First-principles data

According to DFT (PBEsol), ordered Ge₀.₃₇₅Si₀.₆₂₅ [No. 115] has an elastic constant C33 of 142.4 GPa, an elastic constant C44 of 70.87 GPa, a ν (Hill average) of 0.218, an empirically predicted hardness H_V of 8.848 GPa, a v_L (polycrystal) of 6.766 km s⁻¹ and a v_t (polycrystal) of 4.062 km s⁻¹.
At the DFT (PBEsol) level, In2BSb3 [I-4m2] shows an elastic constant C33 of 88.12 GPa and an elastic constant C44 of 28.65 GPa.
At the DFT (PBEsol) level, TiMoN [No. 119] shows an elastic constant C33 of 291.3 GPa, an elastic constant C44 of 105.9 GPa, an isotropically averaged Drude plasma energy of 3.072 eV, an ω_p (basal plane) of 3.126 eV, a c-axis Drude plasma frequency of 2.961 eV and a ρ_0λ averaged over transport directions of 16.80 10⁻¹⁶ Ω m².
According to PBE+D3(BJ), hexagonal H₂CdO₂ (+2% biaxial strain in the (0001) plane) has an elastic constant C33 of 50.92 GPa, an elastic constant C44 of 17.98 GPa, an elastic strain energy of 3.303 meV atom⁻¹, an average in-plane stress (tensile positive) of 2.767 GPa and a ν (Hill average) of 0.277.
At the DFT (PBEsol) level, KZnAs [No. 194] shows an elastic constant C33 of 42.17 GPa, an elastic constant C44 of 15.37 GPa, a ν (Hill average) of 0.214, a v_L (polycrystal) of 4.228 km s⁻¹, a v_t (polycrystal) of 2.549 km s⁻¹ and a Debye temperature derived from elastic moduli of 283.9 K.
At the DFT (PBEsol) level, B₃N₂As [No. 119] shows an elastic constant C33 of 520.7 GPa, an elastic constant C44 of 253.3 GPa, a ν (Hill average) of 0.161, an empirically predicted hardness H_V of 33.77 GPa, a v_L (polycrystal) of 10.94 km s⁻¹ and a v_t (polycrystal) of 6.951 km s⁻¹.
According to DFT-LDA, ScAlAs₂ [No. 156] has an elastic constant C33 of 95.37 GPa, an elastic constant C44 of 8.38 GPa, a ν (Hill average) of 0.400, a v_L (polycrystal) of 4.766 km s⁻¹, a v_t (polycrystal) of 1.949 km s⁻¹ and a Debye temperature derived from elastic moduli of 225.5 K.
At the DFT (PBEsol) level, In2AlN3 [P-3m1] shows an elastic constant C33 of 422.9 GPa, an elastic constant C44 of 111.3 GPa, a ν (Hill average) of 0.257, a v_L (polycrystal) of 6.945 km s⁻¹, a v_t (polycrystal) of 3.973 km s⁻¹ and a Debye temperature derived from elastic moduli of 588.5 K.
In the lab, GeO2 (P42/mnm) shows a C33 of 599.4 GPa (rutile structure, 298 K), a C44 of 161.5 GPa (single crystal, ultrasonics), a Poisson's ratio of 0.26 (tetragonal), a longitudinal speed of sound of 8.56 km/s (rutile, 298 K), a transverse speed of sound of 4.902 km/s (rutile, 293 K, Hill average of single-crystal elastic constants, ultrasonic pulse) and a Debye temperature of 773.3 K (rutile, 293 K, from elastic constants, Hill average of single-crystal elastic constants, ultrasonic pulse). According to DFT (PBEsol), rutile GeO₂ has an elastic constant C33 of 534.3 GPa, an elastic constant C44 of 140.9 GPa, a ν (Hill average) of 0.260, a v_L (polycrystal) of 8.111 km s⁻¹, a v_t (polycrystal) of 4.622 km s⁻¹ and a Debye temperature derived from elastic moduli of 723.7 K.
At the DFT (PBEsol) level, PbAs₂O₆ [No. 162] shows an elastic constant C33 of 149.2 GPa, an elastic constant C44 of 46.02 GPa, a ν (Hill average) of 0.296, a v_L (polycrystal) of 5.567 km s⁻¹, a v_t (polycrystal) of 2.994 km s⁻¹ and a Debye temperature derived from elastic moduli of 425.7 K.
According to DFT (PBEsol), TiCoAgAl [P4mm] has an elastic constant C33 of 181.9 GPa, an elastic constant C44 of 83.08 GPa, a ν (Hill average) of 0.330, a v_L (polycrystal) of 5.529 km s⁻¹, a v_t (polycrystal) of 2.786 km s⁻¹ and a Debye temperature derived from elastic moduli of 385.8 K.